Simulation summary

[hybrid DFT (HSE06)] Cu2GaInSe2Te2 [No. 5], (11-1) surface plane, outermost layer Se, subsurface Ga, from the bulk band edges: surface electron affinity = 4.44 eV
[r2SCAN+D4] Cs3InO6Tl2 [No. 12]: V/N = 17.7 Å³ per atom
[DFT (r2SCAN)] MgZrO3 [Pnma]: ratio of bulk to shear moduli (K/G) = 1.90, longitudinal acoustic velocity = 7.92 km/s, shear sound velocity = 4.40 km/s, mean sound velocity v_m = 4.90 km/s, θ_Debye = 648 K, amorphous limit of the lattice thermal conductivity = 1.8 W/m-K
[DFT (r2SCAN)] B2PbSe4 [No. 97], (100) surface plane, slab thickness = 14.8 Å: γ_surf = 0.24 J m⁻²
[DFT (r2SCAN)] Au2Sc3Zn [No. 123]: intensity reflection coefficient at 450 nm = 35 %, intensity reflection coefficient at 550 nm = 38 %, intensity reflection coefficient at 633 nm = 47 %, intensity reflection coefficient at 650 nm = 48 %
[r2SCAN+rVV10 shifted to the HSE06 gap] Nb2S7Sb2 [No. 44]: refractive index n along [100] at λ = 589 nm = 3.15, n_b(589 nm) = 4.82, index of refraction along c at a wavelength of 589 nm = 3.02
[DFT (r2SCAN)] In2O5Ra2 [No. 46], self-trapped hole polaron (remark: no self-trapped carrier was found): energy gain of the trapped state over the delocalized state = 0.00 eV
[r2SCAN + spin-orbit coupling] CaCuS2SeY [No. 63], mobile electrons: Seebeck coefficient at 600 K and a carrier concentration of 1e+18 cm⁻³ = -581 μV K⁻¹, Seebeck coefficient at 600 K and a carrier concentration of 1e+19 cm⁻³ = -384 μV K⁻¹, Seebeck coefficient at 600 K and a carrier concentration of 1e+20 cm⁻³ = -193 μV K⁻¹, Seebeck coefficient at 600 K and a carrier concentration of 1e+21 cm⁻³ = -57 μV K⁻¹
[DFT (r2SCAN)] LaEu3V4O16 [C222]: m*_DOS (electrons) = 16 m₀, effective density of states in the conduction band at 300 K = 1.7e+21 per cm³, spacing of the two lowest conduction bands in the spin channel of the CBM = 0.00 eV, opposite-spin CB edge relative to the overall CB minimum = 2.71 eV, effective mass (holes) = 20 m₀, hole density-of-states effective mass = 9.7 m₀
[MS-PBEl] Ba2MoO6W [No. 225]: V/N = 13.7 Å³ per atom
[DFT (r2SCAN)] AuGa5Ti6 [No. 71]: C11 = 188 GPa, C12 = 98.1 GPa, C13 = 92.6 GPa, C22 = 194 GPa, C23 = 90.6 GPa, C33 = 188 GPa
[r2SCAN shifted to the HSE06 gap] LaO3Pt [No. 12]: refractive index in the long-wavelength limit = 2.45, high-frequency dielectric constant = 6.00, real refractive index (589 nm) = 2.57, birefringence Δn at long wavelengths = 0.075, birefringence (λ = 589 nm) = 0.110, photon energy hν at the 1 per micron onset of direct absorption = 3.17 eV
[hybrid DFT (HSE06)] orthorhombic CrNdO3 (remark: 4f levels left out): theoretical band gap = 4.40 eV [experiment: optical gap = 3.1 eV (at room temperature, from a Tauc plot of absorption, on a polycrystal)]
[HISS] Br2Cr [No. 136], (001) surface plane, slab thickness = 3.7 Å: theoretical band gap = 3.72 eV
[DFT (r2SCAN)] Sc6Ru5Si [Cmmm]: temperature coefficient of resistivity at 300 K = 0.37 % per K, electrical resistivity at 77 K = 1.8 micro-ohm cm, electrical resistivity ρ at 300 K of a 8 nm wire oriented along the most favourable of the three axes = 16 micro-ohm cm, current-weighted average electron MFP ⟨ℓ⟩ at 300 K = 13 nm, Drude momentum relaxation time at 300 K = 19 fs, electronic thermal conductivity κ_e at 300 K estimated using the Wiedemann-Franz law = 58 W/m-K
[r2SCAN+SOC] Ca5GaGe2 [No. 140], Sn_Ga defect, 1 out of 4 (remark: doubtful: the average over energy may be far from the value at the Fermi level itself, and can even change the other way): density of states N(E) averaged over approximately E_F ± 0.4 eV = 0.538 states/eV per atom
[DFT (r2SCAN)] Dy2ZnS4 [Pnma] (remark: without LO-TO splitting): highest Γ-point phonon frequency = 367 1/cm
[r2SCAN with HSE06 band edges] O5PdSr2Zn [No. 36], F_O defect, 4a site at (0, 0.36, 0.68): 0–0 transition energy for hole capture starting from charge state 0 = 1.32 eV, classical nonradiative hole-trapping barrier (defect charge 0 before capture) = 0.06 eV
[DFT (r2SCAN)] HfFe3B2 [P6/mmm]: d ln M/d ln V = 1.38, modulus of hydrostatic compression = 237 GPa
[DFT (r2SCAN)] DyGa6 [No. 125]: N_5d(E_F) of Dy in states/(eV·Dy atom) = 0.23, N_4s(E_F) of Ga in states/(eV·Ga atom) = 0.029, N_4p(E_F) of Ga in states/(eV·Ga atom) = 0.091
[DFT (r2SCAN)] A15 GeV3: ε″ (interband, 3 eV) = 20, ε″ (interband, 5 eV) = 7.9
[DFT (r2SCAN)] Cl4CuGa [No. 112]: average net Bader charge per Cu atom = 0.67 e, average net Bader charge per Ga atom = 1.64 e, average net Bader charge per Cl atom = -0.58 e
[r2SCAN+rVV10] Rb2SiTe3 [No. 12]: VB1–VB2 splitting = 0.08 eV
[DFT (r2SCAN)] Ag6F12Ti [No. 148]: Ag 4d orbital occupancy per atom = 9.7, barycentre of the filled part of the Ag 4d band referenced to the Fermi energy = -1.72 eV, Ti 3d orbital occupancy per atom = 1.7, barycentre of the filled part of the Ti 3d band referenced to the Fermi energy = -5.76 eV, F 2p orbital occupancy per atom = 5.6, barycentre of the filled part of the F 2p band referenced to the Fermi energy = -4.45 eV
[DFT (r2SCAN)] AuIn3O6 [No. 2]: pressure derivative of the band gap = 36.4 meV/GPa, theoretical volume deformation potential of the band gap a_V = -6.06 eV, theoretical rate of change of the minimum vertical gap with the natural logarithm of volume = -6.29 eV, modulus of hydrostatic compression = 166 GPa
[DFT (r2SCAN)] AcPtSn2 [No. 63]: main component V_zz of the EFG tensor at Ac = 11.8 ×10²¹ V/m², Ac quadrupolar asymmetry parameter η_Q = 0.42
[hybrid DFT (HSE06)] ClHIn [No. 71]: theoretical direct band gap = 3.139 eV
[r2SCAN+rVV10] Cs2S6Sc2U [No. 12]: average net Bader charge per Cs atom = 0.82 e, average net Bader charge per Sc atom = 1.88 e, average net Bader charge per U atom = 2.13 e, average net Bader charge per S atom = -1.25 e
[r2SCAN+U] NiO6TiW [No. 163]: theoretical lowest direct bandgap = 3.08 eV, theoretical E_g (with SOC) = 2.95 eV
[r2SCAN+rVV10 with HSE06 band edges] O3PdSe [No. 12], Cl_O defect, 4i site at (0.11, 0, 0.87) (remark: further charges may be stable): (0/1+) defect level above the top of the valence band = 1.19 eV, donor ionization energy (0/1+) = 1.00 eV
[r2SCAN with HSE06 band edges] ScRh on H-terminated diamond(111) (remark: this method failed its lab check): n-SBH = 3.91 eV, p-SBH = 1.38 eV
[r2SCAN+rVV10] Br4H4InN [No. 88]: NN N–H separation = 1.03 Å, NN H–Br separation = 2.49 Å, NN In–Br separation = 2.53 Å